Simulation summary

Pt4Fe(110) slab [I4/m], 13.0 Å slab
functional: DFT-PBEsol
magnetic moment: 0.80 μB per atom

Al2ZnSe3S [P1]
functional: DFT-r2SCAN
remark: signs depend on the cell's orientation
piezoelectric strain coefficient (d31): 0.1 pC/N
piezoelectric strain coefficient (d32): -0.2 pC/N
piezoelectric strain coefficient (d33): 0.0 pC/N
piezoelectric strain coefficient (d34): 0.4 pC/N
piezoelectric strain coefficient (d35): -0.2 pC/N
piezoelectric strain coefficient (d36): -2.9 pC/N

Hf2CuGe2 [P4/mbm], (211) surface
functional: DFT-r2SCAN
work function: 4.11 eV

zinc-blende CuCl [F-43m]
functional: r2SCAN+D4
isotropic shear modulus: 8.57 GPa
isotropic Young's modulus: 24.5 GPa
isotropic Poisson's ratio: 0.431
elastic constant C11: 66.2 GPa
elastic constant C12: 56.3 GPa
elastic constant C13: 56.3 GPa
experiment: shear modulus = 8.9 GPa, Young's modulus = 24.8 GPa, Poisson's ratio = 0.396 (zincblende, Hill average from single-crystal stiffnesses, ultrasonic pulse), C11 = 45.4 GPa (single crystal, 300 K), C12 = 36.3 GPa (cubic, single crystal, 298 K)

RuZrSi2 [R-3m], using the ZrCoSi2 cell parameters
functional: DFT-HSE06
density of states within about 0.2 eV of the Fermi level: 0.319 states/eV per atom
mean Fermi velocity: 4.601 10⁵ m/s

Li2BaCoO4 [I-42m]
functional: r2SCAN+U
electron effective mass: 4.10 electron masses

CoNiFrF6 [Imma]
functional: r2SCAN+U
electron mass (along a): 3.1 m_e

hexagonal AlN(10-10)/cubic BaS(100) junction
functional: r2SCAN+rVV10
work of separation: 0.758 J/m²
shortest distance across: 2.47 Å
interface dipole: 1.74 eV

PtNi3Zr2Si4 [P-4m2]
functional: DFT-r2SCAN
states at the Fermi level per eV per atom of its element (Zr 4d): 0.68
states at the Fermi level per eV per atom of its element (Ni 3d): 0.42
states at the Fermi level per eV per atom of its element (Pt 5d): 0.46
states at the Fermi level per eV per atom of its element (Si 3p): 0.15

Pb3Mg2 [R-3m]
functional: DFT-HSE06
remark: without LO-TO splitting
highest zone-center phonon: 198 cm⁻¹

BiDy [Fm-3m]
functional: r2SCAN+rVV10
interband ε2 (3 eV): 13
interband ε2 (5 eV): 9.5

Sn2Rh3Sc2 [R3m]
functional: DFT-r2SCAN
bulk modulus: 143 GPa